Task: estimate the rev-vdW-DF2 result for α-TiAu.
Answer: density of states within about 0.2 eV of the Fermi level 0.524 states/eV per atom and mean Fermi velocity 3.976 10⁵ m/s

Task: estimate the r2SCANh result for wolframite-type ScTaO4.
Answer: formation energy -3.51 eV per atom

Q: What does GGA-PBE give for AsAlNSb (R3m) (on the lattice of InAlNSb)?
A: The density of states within about 0.2 eV of the Fermi level is 0.443 states/eV per atom.

Q: What does HSE give for KNaFeO(PO4) (P2_1/m, no. 11)?
A: The calculated band gap is 4.45 eV.

Q: What does time-dependent LDA give for cubic Laves phase NpIr2?
A: The main peak of electron energy loss by TDDFT is 33.0 eV.

Q: What does r²SCAN give for θ-CuGa2 (P4/mmm, no. 123)?
A: The volume is 15.2 Å³ per atom.
When CuGa2 (P4/mmm) is measured, the volume is 15.59 Å³/atom (diffraction).

Q: What does GGA-PBEsol give for CuRhO2 (R-3m, no. 166) (at the lattice parameters of CuAlO2)?
A: The mean distance to the nearest neighbour is 1.805 Å and the mean distance from the Rh site to its 6 nearest neighbours is 1.961 Å.

Q: What does r2SCAN+U give for α-FeSO4 (Cmcm, no. 63)?
A: The density is 3.62 g/cm³ and the energy above competing phases is -65 meV/atom.
Measurements on FeSO4 (Cmcm) find a density of 3.65 g/cm³ (α, CrVO4 type, powder, X-ray density).